Calculated properties

A Ge substitutional on Bi (site 3 of 3) in Bi3InTe6 (space group Cm) (sublattice concentration 1/9) was studied in rVV10, where its lattice parameter a equals 7.660 Å, its b lattice parameter equals 4.454 Å, its unit-cell edge length c equals 20.42 Å, its mean distance between the dopant and its 6 nearest neighbours equals 3.110 Å and its per-atom volume change ΔV/V_0 equals -2.083 %. A Lu substitutional on Ba in tetragonal perovskite BTO (sublattice concentration 1/8) was studied in DFT (r2SCAN), where its lattice parameter a equals 3.981 Å, its unit-cell edge length c equals 4.021 Å and its per-atom volume change ΔV/V_0 equals -1.595 %. niobium diarsenide (space group C2/m) was studied in DFT (r2SCAN), where its lattice parameter a equals 9.371 Å, its b lattice parameter equals 3.415 Å, its unit-cell edge length c equals 7.836 Å, its calculated density equals 7.386 g/cc, its average nearest-neighbour interatomic distance equals 2.609 Å and its angle between the a and c axes of the conventional cell equals 119.5 deg. Experimentally, it has a = 9.402, b = 3.395, c = 7.821 Å (powder X-ray diffraction, on the paper's own axes) and a density of 7.41 g/cm³ (monoclinic). Ba3Ta2O3S4 (space group P63) was studied in DFT (r2SCAN), where its lattice parameter a equals 10.58 Å, its unit-cell edge length c equals 5.779 Å, its calculated density equals 5.636 g/cc and its average nearest-neighbour interatomic distance equals 2.322 Å. Within hybrid DFT (HSE06), antifluorite rubidium monoxide (at 0.5 GPa) is found to have a lattice parameter a of 6.733 Å, a calculated density of 4.068 g/cc, an average nearest-neighbour interatomic distance of 2.915 Å, a minimum first-shell distance around Rb of 2.915 Å, a largest Rb–ligand distance in the first coordination shell of 2.915 Å and a relative volume change of -1.792 %. Experimentally, Rb2O (Fm-3m) at ambient pressure has a density of 4 g/cm³. Experimentally, Rb2O (fluorite, Fm-3m) at ambient pressure has a = 6.74 Å (X-ray diffraction). Na2TiCrSe4 (space group P2/m) was studied in DFT (r2SCAN), where its lattice parameter a equals 6.589 Å, its b lattice parameter equals 3.783 Å, its unit-cell edge length c equals 7.147 Å, its calculated density equals 4.522 g/cc, its average nearest-neighbour interatomic distance equals 2.685 Å and its angle between the a and c axes of the conventional cell equals 107.8 deg. K3Na6As2P (space group Immm) (+1.5% equibiaxial strain in (010)) was studied in hybrid DFT (HSE06), where its lattice parameter a equals 5.250 Å, its b lattice parameter equals 7.228 Å, its unit-cell edge length c equals 15.74 Å, its calculated density equals 2.425 g/cc, its average nearest-neighbour interatomic distance equals 3.156 Å and its minimum first-shell distance around K equals 3.158 Å. rubidium hexafluorotantalate (space group R-3m) was studied in hybrid DFT (HSE06), where its lattice parameter a equals 5.705 Å, its unit-cell edge length c equals 16.03 Å, its calculated density equals 4.193 g/cc and its average nearest-neighbour interatomic distance equals 2.074 Å. In5Ga3As8 (space group Pmm2) was studied in DFT (r2SCAN), where its lattice parameter a equals 4.196 Å, its b lattice parameter equals 8.392 Å and its unit-cell edge length c equals 11.91 Å. Within DFT (r2SCAN), an In substitutional on Si (site 1 of 3) in Zr2Co12Si7 (space group P-6) (sublattice concentration 1/14) (remark: doubtful: the cells may be in different spin or electronic states, so their differences needn't come from the stated change) is found to have a lattice parameter a of 9.020 Å, a unit-cell edge length c of 3.616 Å, a mean distance between the dopant and its 3 nearest neighbours of 2.386 Å and a per-atom volume change ΔV/V_0 of 2.853 %. Within DFT (r2SCAN), CsGaSe2 (space group C2/c) is found to have a lattice parameter a of 7.756 Å, a b lattice parameter of 12.69 Å, a unit-cell edge length c of 6.197 Å, a calculated density of 4.281 g/cc, an average nearest-neighbour interatomic distance of 2.768 Å and an angle between the a and c axes of the conventional cell of 113.5 deg. In the lab, CsGaSe2 (C2/c) shows a = 7.651, b = 12.552, c = 6.17 Å (295 K, powder X-ray diffraction, on the paper's own axes). Within DFT (r2SCAN), scheelite-type ScVO4 (space group I41/a) (+0.75% biaxial strain in the (001) plane) is found to have a lattice parameter a of 4.888 Å, a unit-cell edge length c of 10.55 Å, a calculated density of 4.215 g/cc, an average nearest-neighbour interatomic distance of 1.810 Å, a minimum first-shell distance around V of 1.730 Å and a largest V–ligand distance in the first coordination shell of 1.730 Å. Experiment gives unstrained ScVO4 (I41/amd) a density of 3600 kg/m³, or 3.6 g/cm³. SrMgLaIn (space group P4mm) was studied in DFT (r2SCAN), where its lattice parameter a equals 4.031 Å, its unit-cell edge length c equals 8.180 Å, its calculated density equals 4.569 g/cc and its average nearest-neighbour interatomic distance equals 3.456 Å. Within HSE06+D3, HfClI3 (space group P63mc) is found to have a lattice parameter a of 8.952 Å, a unit-cell edge length c of 7.102 Å, a calculated density of 4.007 g/cc and an average nearest-neighbour interatomic distance of 2.508 Å. Within DFT (PBEsol), IrCo2NiAl4 (space group R-3m) is found to have a lattice parameter a of 4.084 Å and a unit-cell edge length c of 20.01 Å. KAg2PS4 (space group I-42m) was studied in MS2, where its lattice parameter a equals 6.613 Å and its unit-cell edge length c equals 8.269 Å. When it is measured, a = 6.598, c = 8.155 Å (single crystal, 293 K, single-crystal X-ray diffraction). Within DFT (r2SCAN), VWSi4 (space group P4/mmm) is found to have a lattice parameter a of 3.168 Å and a unit-cell edge length c of 7.774 Å. Within revPBE+D3, Rb2CuCl4 (space group Cmce) is found to have a lattice parameter a of 15.786 Å, a b lattice parameter of 7.136 Å and a unit-cell edge length c of 7.136 Å. Experiment gives Rb2CuCl4 (Cmce) a = 15.54 Å (295 K, neutron powder diffraction, on the paper's own axes). C10H16N2O2 (space group P-1) (at 1 GPa) was studied in HSE06+D3, where its lattice parameter a equals 5.389 Å, its b lattice parameter equals 6.635 Å, its unit-cell edge length c equals 7.000 Å, its calculated density equals 1.426 g/cc and its average nearest-neighbour interatomic distance equals 1.087 Å. In the lab, C10H16N2O2 (P-1) shows a = 5.706, b = 6.76, c = 7.077 Å (single crystal, 150 K, single-crystal X-ray diffraction, on the paper's own axes). Sr7In3O2 (space group Cmmm) (+1% uniaxial strain along [100]) was studied in DFT (r2SCAN), where its lattice parameter a equals 5.181 Å, its b lattice parameter equals 25.40 Å, its unit-cell edge length c equals 5.252 Å, its calculated density equals 4.756 g/cc, its average nearest-neighbour interatomic distance equals 2.788 Å and its minimum first-shell distance around In equals 3.368 Å. InGaAl4P2As4 (space group C2/m) was studied in DFT (r2SCAN), where its lattice parameter a equals 6.384 Å, its b lattice parameter equals 11.47 Å, its unit-cell edge length c equals 6.405 Å, its calculated density equals 4.931 g/cc, its average nearest-neighbour interatomic distance equals 2.580 Å and its angle between the a and c axes of the conventional cell equals 110.1 deg. Within DFT (r2SCAN), Rh2AsBi (space group P21/c) is found to have a lattice parameter a of 7.766 Å, a b lattice parameter of 6.551 Å and a unit-cell edge length c of 5.889 Å. Within vdW-DF3-opt2, h-YMO (space group P63cm) is found to have a lattice parameter a of 6.090 Å and a unit-cell edge length c of 11.468 Å. When it is measured, a = 6.13, c = 11.505 Å (hexagonal, 298 K). Within DFT (r2SCAN), TiCoAl2 (space group Cmmm) is found to have a lattice parameter a of 3.977 Å, a b lattice parameter of 3.978 Å, a unit-cell edge length c of 6.877 Å, a calculated density of 4.907 g/cc, an average nearest-neighbour interatomic distance of 2.539 Å and a mean Co–neighbor distance (8 nearest neighbors) of 2.449 Å.